Simulation summary

compound  symmetry  theory  remark  result  expt.
CrK3Se3  #193  PBE  -  largest atom-resolved magnetic moment 2.82 μB; saturation magnetisation μ_0M_s 0.00 T; ferromagnetic stabilization energy relative to the lowest competing magnetic order -56 meV per magnetic atom  -
Ag6GdGe2  #139  r2SCAN  -  largest atom-resolved magnetic moment 7.14 μB; saturation magnetisation μ_0M_s 0.00 T; Fermi-level spin polarization magnitude 0.0 %; ferromagnetic stabilization energy relative to the lowest competing magnetic order -7 meV per magnetic atom  -
monoclinic copper(II) fluoride  -  r2SCAN+rVV10  -  largest atom-resolved magnetic moment 0.74 μB; saturation magnetisation μ_0M_s 0.00 T; ferromagnetic stabilization energy relative to the lowest competing magnetic order -25 meV per magnetic atom  ordered moment 0.75 μB (monoclinic distorted rutile, for Cu, neutron powder diffraction)
GdTaPt6  Fm-3m  r2SCAN  the magnetic order is undecided  largest atom-resolved magnetic moment 6.99 μB; saturation magnetisation μ_0M_s 0.62 T; Fermi-level spin polarization magnitude 1 %; ferromagnetic stabilization energy relative to the lowest competing magnetic order 3 meV per magnetic atom  -